{"formula": "CuScS2", "sg": "Pnma", "xc": "r2SCAN+rVV10", "remark": "without LO-TO splitting", "highest-frequency Γ mode without LO–TO splitting [1/cm]": 403}
{"formula": "monoclinic K4NO4(NO3)", "sg": "Cm", "xc": "HSE06", "calculated minimum vertical gap between the valence and conduction bands [eV]": 2.62}
{"formula": "antifluorite disodium sulfide", "case": "pressurized to 4 GPa", "xc": "PBEsol", "remark": "without LO-TO splitting", "highest-frequency Γ mode without LO–TO splitting [1/cm]": 255}
{"formula": "hexagonal zinc telluride", "sg": "P63mc", "xc": "r²SCAN", "volume per atom [A^3/atom]": 28.3, "measured": "volume 27.59 Å³/atom (diffraction)"}
{"formula": "thortveitite-type calcium pyroarsenate", "xc": "r2SCAN+rVV10", "formation energy [eV per atom]": -2.31}
{"formula": "hexagonal BiTaS2", "sg": "P63/mmc", "xc": "r2SCAN+rVV10", "width of the photon-energy range with indefinite permittivity [eV]": 0.56, "chroma": 6, "CIE L*": 70, "red–green coordinate a*": 6, "b* (yellowness/blueness)": 1, "planar-surface αs [%]": 46}
{"formula": "LuInO3", "sg": "R-3c", "xc": "PBEsol", "arithmetic mean of the Voigt and Reuss shear moduli [GPa]": 51.89, "polycrystalline Young's modulus (Hill) [GPa]": 138.2, "elastic stiffness c11 [GPa]": 255.8, "elastic stiffness c12 [GPa]": 160.2, "elastic stiffness c13 [GPa]": 86.76}
{"formula": "NiBe2Si", "sg": "I4/mmm", "xc": "r²SCAN", "volume per atom [A^3/atom]": 9.8}
{"formula": "cubic SmBiV2O8", "sg": "I4132", "xc": "r²SCAN", "ρ [g/cc]": 5.86, "formation energy with respect to competing phases [meV per atom]": 123}
{"formula": "orthorhombic Li2ZnO2", "sg": "Fdd2", "xc": "r²SCAN", "ρ [g/cc]": 3.79, "cohesive energy Ec [eV per atom]": 3.89}
{"formula": "NaIn", "sg": "Fd-3m", "xc": "PBEsol", "wavenumber of the lowest-lying optical phonon at the Brillouin zone centre (negative if imaginary) [1/cm]": 98.62, "conduction-electron mean free path at 300 K [nm]": 11.90}
{"formula": "monoclinic cobalt hydroxyphosphate", "sg": "Cc", "xc": "r2SCAN+U", "formation energy [eV per atom]": -1.76}